Calculated properties

Within HSE, Rb2PuO2F4 (C2/m) is found to have a calculated minimum direct energy gap of 4.02 eV.

Within r²SCAN, Ti3O (Cmmm) is found to have a lowest optical phonon frequency at Γ (imaginary shown as negative) of 196.2 1/cm, an electron-phonon coupling constant λ of 0.272 and an electronic MFP λ_e (T = 300 K) of 6.201 nm.

Ba2LaSnS5 (Cmc21) was studied in r²SCAN+rVV10, where its ω_p equals 2.06 eV, its r.m.s. Fermi speed equals 9.23 ×10⁵ m/s, its interconnect figure of merit ρλ equals 108 ×10⁻¹⁶ Ω m², its smallest intraband plasma frequency equals 0.04 eV, its Drude plasma energy (maximum over directions) equals 3.55 eV and its best-axis ρλ equals 36.4 ×10⁻¹⁶ Ω m².

Within r²SCAN, Nb5TaSb2(100) (P-4m2, No. 115) (top layer Nb2Sb, then Nb) is found to have a vacuum work function of 3.95 eV.

Within r²SCAN with HSE06 band edges, a sulfur-on-antimony antisite (S_Sb) in enargite-type Cu3SbS4 (growth conditions giving the lowest defect formation energy) (remark: further charges may be stable) is found to have an energy of formation for net charge -1 with the electron chemical potential at the VBM of 1.37 eV.

Within r²SCAN, AuNb5Ta2 (I4/mmm, No. 139) is found to have an interband imaginary permittivity ε″ at 3 eV of 18 and an interband imaginary permittivity ε″ at 5 eV of 13.

Within r²SCAN+SOC, germanium at the arsenic position (Ge_As) in SnCu5As (P4/mmm, No. 123) (1 in every 4 substituted) (remark: doubtful: it includes the strain energy of another functional's geometry) is found to have a substitutional energy of 0.21 eV.

LaCaON (R3m, No. 160) was studied in r²SCAN, where its absolute value of eQV_zz/h at the lanthanum nucleus equals 16.7 MHz, its highest NQR transition frequency for La equals 3.58 MHz, its V_zz(O) equals -0.81 ×10²¹ V/m², its O-site field-gradient asymmetry parameter equals 0.00, its absolute value of eQV_zz/h at the oxygen nucleus equals 0.502 MHz and its highest NQR transition frequency for O equals 0.151 MHz.

Co3NiSi8 (Cmmm, No. 65) (-0.8% (001) biaxial strain) was studied in LDA, where its cell volume per atom equals 12.2 A^3/atom.

Within r²SCAN, PaCr2Li3Se6 (C2/m, No. 12) is found to have a mean Li Bader volume of 3.9 Å^3, a mean Cr Bader volume of 12.0 Å^3, a mean Pa Bader volume of 19.8 Å^3 and a mean Se Bader volume of 31.9 Å^3.

AlPSe2S2 (P222) was studied in r²SCAN + SOC, where its Seebeck tensor component S_aa at 900 K without doping equals 246 μV K⁻¹, its Seebeck coefficient along b at zero doping and T = 900 K equals -209 μV K⁻¹ and its undoped thermopower at 900 K with ∇T along c equals -514 μV K⁻¹.

Al2InP3 (Imm2, No. 44) was studied in HSE06 with spin-orbit coupling where it matters, over all directions, where its effective mass of electrons equals 0.35 m₀.

glassy indium germanium tin oxide (Ge/(In+Ge+Sn) = 0.26, Sn/(In+Ge+Sn) = 0.14) was studied in r²SCAN+rVV10 (remark: a learned potential made the glass), where its specific heat capacity in the harmonic approximation at 500 K equals 0.457 J/(g K) and its specific heat capacity in the harmonic approximation at 600 K equals 0.472 J/(g K).

Within r²SCAN+rVV10, C14H9CuNO5 (P21, No. 4) is found to have an elastic stiffness C11 of 26.9 GPa, an elastic stiffness C12 of 17.9 GPa, an elastic stiffness C13 of 19.6 GPa, an elastic stiffness C22 of 18.4 GPa, an elastic stiffness C23 of 18.3 GPa and an elastic stiffness C33 of 53.6 GPa.

Within HSE12s, AlAuS2(001) (C2/c, No. 15) (t_film = 5.8 Å) is found to have a calculated energy band gap of 3.06 eV.

InSc6Si2 (Immm, No. 71) was studied in r²SCAN, where its elastic stiffness C11 equals 130 GPa, its elastic stiffness C12 equals 49.9 GPa, its elastic stiffness C13 equals 53.7 GPa, its elastic stiffness C22 equals 135 GPa, its elastic stiffness C23 equals 51.0 GPa and its elastic stiffness C33 equals 137 GPa.

Within MEAM (force field), Co5Al6 (Immm) is found to have a cell volume per atom of 12.5 A^3/atom.

SbN2F5 (Immm) was studied in r²SCAN and r²SCAN+rVV10, where its high-frequency dielectric constant equals 1.94, its ionic permittivity equals 2.02, its optical refractive index equals 1.39, its linear birefringence equals 0.044, its reflectivity below the band gap equals 0.027 and its clamped-ion polarisability equals 7.39 Å³ per formula unit.

Al8V4Er (I4/mmm, No. 139) was studied in r²SCAN, where its cell volume per atom equals 16.7 A^3/atom.

Ni3S2(01-12) on top of BiScO3(010) was studied in r²SCAN+rVV10, where its closest atomic contact across the interface equals 1.87 Å and its dipole-induced potential shift at the interface equals 1.00 eV.

ZnTbSbO (P4/nmm, No. 129) was studied in full matrix elements in PBEsol, on HSE06's bands, where its μ_e from full e–ph matrix elements equals 29 cm2/V·s.

Within r²SCAN + SOC, holes in CdMg2SeS2 (Cmc21, No. 36) is found to have a thermoelectric power (TEP) at 300 K with doping of 1e+18 per cubic centimetre of 620 μV K⁻¹, a thermoelectric power (TEP) at 300 K with doping of 1e+19 per cubic centimetre of 422 μV K⁻¹, a thermoelectric power (TEP) at 300 K with doping of 1e+20 per cubic centimetre of 231 μV K⁻¹ and a thermoelectric power (TEP) at 300 K with doping of 1e+21 per cubic centimetre of 83 μV K⁻¹.

Within r²SCAN+rVV10, IrI2Cl (C2/m, No. 12) is found to have an effective mass of electrons of 1.10 m₀.

Within r²SCAN+rVV10, the Rh(111)/NaTaO3(120) interface (remark: this method failed a lab check: a work of adhesion's change between two substrates) is found to have an interface separation energy of 1.20 J/m2, a W_adh (upper limit 2 × metal surface energy) of 1.20 J/m2 and a contact angle of 123 deg.

Sr6N3H2I (P-3m1, No. 164) was studied in r²SCAN, where its electron effective mass for density of states calculations equals 1.9 m₀, its N_C (300 K) equals 6.4e+19 cm^-3, its splitting between the lowest and second-lowest conduction bands equals 0.07 eV, its effective mass of a hole (m*_h) equals 18 m₀, its hole density-of-states effective mass equals 31 m₀ and its 300 K effective density of valence-band states N_V equals 4.2e+21 cm^-3.

Ag2RbCs2F7 (I4/mmm, No. 139) was studied in r²SCAN, where its reflectance at 450 nm equals 0.0 %, its reflectance at 550 nm equals 10 %, its reflectance at 633 nm equals 44 % and its reflectance at 650 nm equals 51 %.

SrAg2GeSeS3 (P1) was studied in HSE06 + SOC, where its S (undoped, highest-σ direction, 600 K) equals -299 μV K⁻¹, its S (undoped, highest-σ direction, 900 K) equals -182 μV K⁻¹, its zero-doping Seebeck coefficient at 600 K in the second most conductive principal direction equals -128 μV K⁻¹, its zero-doping Seebeck coefficient at 900 K in the second most conductive principal direction equals -51 μV K⁻¹, its zero-doping Seebeck coefficient at 600 K in the third most conductive principal direction equals -403 μV K⁻¹ and its zero-doping Seebeck coefficient at 900 K in the third most conductive principal direction equals -293 μV K⁻¹.

Bi2S6O21 (P-1, No. 2) was studied in r²SCAN+rVV10, where its B/G ratio equals 1.82, its longitudinal sound velocity v_L equals 3.93 km/s, its transverse sound velocity equals 2.21 km/s, its v_m equals 2.46 km/s, its characteristic Debye temperature Θ equals 311 K and its minimum lattice thermal conductivity equals 0.84 W m-1 K-1.

GaZrPt2 (Cmcm, No. 63) was studied in r²SCAN, where its 400–700 nm absorption cross section per volume of a sphere in water in the small-particle limit equals 10 μm²/μm³ and its 700–1350 nm absorption cross section per volume of a sphere in water in the small-particle limit equals 4.3 μm²/μm³.

Within r²SCAN+rVV10 with HSE06 band edges, nitrogen at the tellurium position (N_Te) in ZnAg2SiTe4 (I-4, No. 82) is found to have an acceptor level (0/1-) above E_v of 0.04 eV and an acceptor level (0/1-) below E_c of 1.51 eV.

Experimentally, C20H12N4S4 (C2/c) has a = 11.796, b = 8.562, c = 18.814 Å (single crystal, 293 K, single-crystal X-ray diffraction, on the paper's own axes). C20H12N4S4 (C2/c, No. 15) was studied in r²SCAN+D3(BJ), where its cell length a equals 11.67 Å, its unit cell dimension b equals 8.518 Å, its volumetric mass density equals 1.662 g cm⁻³, its mean distance to the closest neighbouring atom equals 1.253 Å and its β angle of the conventional unit cell equals 104.8 deg.

Within GGA-PBEsol, half-Heusler SnRhTi(311) is found to have a γ_surf of 1.33 J/m2.